First-principles data

r2SCAN predicts that tetragonal FeRuSi$_2$Y (I$\bar{4}$m2, no. 119) has a ΔE$_{hull}$ of 27 meV per atom, an E$_{coh}$ per atom of 5.63 eV/atom, an electronic density of states at the Fermi level N(E$_F$) of 0.49 per eV per atom, a bare linear specific-heat coefficient γ$_b$ of 5.75 mJ/(mol K²) and a crystal density of 6.28 g/cm³.
r2SCAN predicts that monoclinic AgAu$_4$In (C2/m, no. 12) has a ΔE$_{hull}$ of 16 meV per atom, an E$_{coh}$ per atom of 3.28 eV/atom, an electronic density of states at the Fermi level N(E$_F$) of 0.29 per eV per atom, a bare linear specific-heat coefficient γ$_b$ of 4.08 mJ/(mol K²), a crystal density of 15.48 g/cm³ and a DFT+SOC formation energy of -0.114 eV/atom.
Experiment gives FeSb (P63/mmc) a formation enthalpy of -10 kJ/mol (298 K). Experiment gives FeSb (hexagonal, P63/mmc) a density of 8.05 g/cm³ (X-ray diffraction). r2SCAN+rVV10 predicts that orthorhombic iron monoantimonide (FeSb) (Pmma, no. 51) has a ΔE$_{hull}$ of 95 meV per atom, an E$_{coh}$ per atom of 3.76 eV/atom, an electronic density of states at the Fermi level N(E$_F$) of 0.47 per eV per atom, a bare linear specific-heat coefficient γ$_b$ of 2.22 mJ/(mol K²), a crystal density of 7.51 g/cm³ and a DFT+SOC formation energy of 0.098 eV/atom.
r2SCAN gives Cu2AuSn (Ama2) a ΔE$_{hull}$ of 100 meV per atom, an E$_{coh}$ per atom of 3.58 eV/atom, an electronic density of states at the Fermi level N(E$_F$) of 0.26 per eV per atom, a bare linear specific-heat coefficient γ$_b$ of 2.44 mJ/(mol K²), a crystal density of 11.48 g/cm³ and a DFT+SOC formation energy of 0.031 eV/atom.
In the lab, Sc (P63/mmc) shows a standard entropy of 8.28 cal/(mol K) (α, 298 K). r2SCAN predicts that hcp scandium (Sc) (P6$_3$/mmc, no. 194) has a lattice vibrational entropy at 50 K of 2.0 J/(mol K), a lattice vibrational entropy at 100 K of 9.4 J/(mol K), a lattice vibrational entropy at 200 K of 22.8 J/(mol K), a lattice vibrational entropy at 298 K of 32.0 J/(mol K), a lattice vibrational entropy at 600 K of 48.9 J/(mol K) and a lattice vibrational entropy at 1000 K of 61.5 J/(mol K).
PBEsol+DMFT predicts that TaNb2Al (P4/mmm) has a Sommerfeld coefficient γ of 6.468 mJ/(mol K²).
PBEsol gives hR24-WB3 (R-3m) a lowest zone-center optical phonon frequency (negative if imaginary) of 191.4 1/cm, an average linear thermal expansion coefficient at 300 K of 3.711 ppm/°C, a mode-averaged Grüneisen parameter at T = 300 K of 1.252, a C$_p$ at 300 K of 58.52 J/(mol K) and an entropy at 298.15 K of 46.68 J/(mol K).
r2SCAN predicts that Mn3Pd4Cu (Fmmm) has a ΔE$_{hull}$ of 0.0 meV per atom, an E$_{coh}$ per atom of 4.21 eV/atom, an electronic density of states at the Fermi level N(E$_F$) of 0.23 per eV per atom, a bare linear specific-heat coefficient γ$_b$ of 4.40 mJ/(mol K²) and a crystal density of 9.45 g/cm³.
PBEsol+DMFT predicts that tetragonal CoFeMgNb (P4/mmm, no. 123) (2 + 2 superlattice) has a Sommerfeld coefficient γ of 5.576 mJ/(mol K²).
r2SCAN predicts that tetragonal Au$_3$Ba$_2$GaGe$_4$ (P$\bar{4}$m2, no. 115) has a ΔE$_{hull}$ of 16 meV per atom, an E$_{coh}$ per atom of 3.79 eV/atom, an electronic density of states at the Fermi level N(E$_F$) of 0.39 per eV per atom, a bare linear specific-heat coefficient γ$_b$ of 9.3 mJ/(mol K²), a crystal density of 8.97 g/cm³ and a DFT+SOC formation energy of -0.537 eV/atom.
PET-MAD, harmonic, on a structure that the potential relaxed and DFT didn't predicts that monoclinic BaNiTe$_3$ (P2$_1$/m, no. 11) has a MLIP ratio of the top to the bottom of the first phonon gap (1 if gapless) of 1.34, a MLIP zero-point energy E$_{ZPE}$ of 20.3 meV per atom and a vibrational entropy at 298 K from a machine-learning potential of 224.0 J/(mol K).
r2SCAN gives monoclinic Ca$_3$O$_9$Si$_2$Zr (P2$_1$/c, no. 14) a lattice vibrational entropy at 50 K of 14 J/(mol K), a lattice vibrational entropy at 100 K of 61 J/(mol K), a lattice vibrational entropy at 200 K of 172 J/(mol K), a lattice vibrational entropy at 298 K of 268 J/(mol K), a lattice vibrational entropy at 600 K of 483 J/(mol K) and a lattice vibrational entropy at 1000 K of 660 J/(mol K).
r2SCAN gives monoclinic AgO$_6$TeTi (C2/c, no. 15) a lattice vibrational entropy at 50 K of 12.6 J/(mol K), a lattice vibrational entropy at 100 K of 44.1 J/(mol K), a lattice vibrational entropy at 200 K of 110.7 J/(mol K), a lattice vibrational entropy at 298 K of 170.1 J/(mol K), a lattice vibrational entropy at 600 K of 302.4 J/(mol K) and a lattice vibrational entropy at 1000 K of 411.3 J/(mol K).
r2SCAN gives orthorhombic Eu$_2$H$_4$Pd (Pnma, no. 62) a lattice vibrational entropy at 50 K of 28.0 J/(mol K), a lattice vibrational entropy at 100 K of 67.9 J/(mol K), a lattice vibrational entropy at 200 K of 125.3 J/(mol K), a lattice vibrational entropy at 298 K of 168.0 J/(mol K), a lattice vibrational entropy at 600 K of 261.8 J/(mol K) and a lattice vibrational entropy at 1000 K of 341.6 J/(mol K).
r2SCAN gives tetragonal Co$_4$Pt$_3$ (I4/mmm, no. 139) a ΔE$_{hull}$ of 71 meV per atom, an E$_{coh}$ per atom of 5.20 eV/atom, an electronic density of states at the Fermi level N(E$_F$) of 0.76 per eV per atom, a bare linear specific-heat coefficient γ$_b$ of 12.60 mJ/(mol K²), a crystal density of 15.13 g/cm³ and a DFT+SOC formation energy of -0.053 eV/atom.
PBEsol+DMFT gives monoclinic Pt$_3$Ti$_2$Zn (C2/m, no. 12) a Sommerfeld coefficient γ of 15.414 mJ/(mol K²).
r2SCAN gives tetragonal Ag$_3$Pt (P4/mmm, no. 123) a ΔE$_{hull}$ of 34 meV per atom, an E$_{coh}$ per atom of 3.58 eV/atom, an electronic density of states at the Fermi level N(E$_F$) of 0.33 per eV per atom, a bare linear specific-heat coefficient γ$_b$ of 3.12 mJ/(mol K²), a crystal density of 12.95 g/cm³ and a DFT+SOC formation energy of 0.003 eV/atom.
PBEsol+DMFT at 600 K with a fixed double counting gives tetragonal CrNb$_4$Si$_3$ (I4/mcm, no. 140) a magnetic-ion contribution to the states at the poorer edge of the DMFT gap (0 if there is no gap or a wide band sets it) of 0.00 % and an electronic heat capacity coefficient by DMFT of 17.36 mJ/(mol K²).
r2SCAN predicts that orthorhombic Pd$_2$Sc$_3$Y (Pmc2$_1$, no. 26) has a ΔE$_{hull}$ of 17 meV per atom, an E$_{coh}$ per atom of 4.71 eV/atom, an electronic density of states at the Fermi level N(E$_F$) of 1.05 per eV per atom, a bare linear specific-heat coefficient γ$_b$ of 14.76 mJ/(mol K²) and a crystal density of 5.57 g/cm³.
Experiment gives NiP2 (C2/c) a standard entropy of 73.3 J/(mol K) (298 K). Experiment gives NiP2 (cubic pyrite type, Pa-3) a heat capacity of 66.96 J/(mol K) (ceramic, 303.64 K, calorimetry with 4He cooling). r2SCAN gives monoclinic nickel diphosphide (NiP2) (C2/c, no. 15) a lowest zone-center optical phonon frequency (negative if imaginary) of 121.1 1/cm, an average linear thermal expansion coefficient at 300 K of 3.956 ppm/°C, a mode-averaged Grüneisen parameter at T = 300 K of 0.521, a C$_p$ at 300 K of 61.80 J/(mol K) and an entropy at 298.15 K of 61.71 J/(mol K).
r2SCAN+U gives Mn2OF3 (C2/m) a ΔE$_{hull}$ of 47 meV per atom, an electronic density of states at the Fermi level N(E$_F$) of 0.13 per eV per atom, a bare linear specific-heat coefficient γ$_b$ of 1.80 mJ/(mol K²) and a crystal density of 4.19 g/cm³.
r2SCAN predicts that orthorhombic ordered SrGe$_{0.5}$Si$_{0.5}$ (Amm2, no. 38) has a ΔE$_{hull}$ of 6 meV per atom, an E$_{coh}$ per atom of 3.66 eV/atom, an electronic density of states at the Fermi level N(E$_F$) of 0.27 per eV per atom, a bare linear specific-heat coefficient γ$_b$ of 1.26 mJ/(mol K²) and a crystal density of 4.06 g/cm³.
r2SCAN predicts that monoclinic MoNb$_2$Ta$_3$ (P2$_1$/m, no. 11) has a ΔE$_{hull}$ of 18 meV per atom, an E$_{coh}$ per atom of 7.13 eV/atom, an electronic density of states at the Fermi level N(E$_F$) of 1.00 per eV per atom, a bare linear specific-heat coefficient γ$_b$ of 14.16 mJ/(mol K²), a crystal density of 12.99 g/cm³ and a DFT+SOC formation energy of -0.070 eV/atom.
r2SCAN+U gives orthorhombic BaFeKO$_3$ (Cmce, no. 64) a lattice vibrational entropy at 50 K of 19.2 J/(mol K), a lattice vibrational entropy at 100 K of 58.8 J/(mol K), a lattice vibrational entropy at 200 K of 124.8 J/(mol K), a lattice vibrational entropy at 298 K of 172.8 J/(mol K), a lattice vibrational entropy at 600 K of 268.2 J/(mol K) and a lattice vibrational entropy at 1000 K of 342.6 J/(mol K).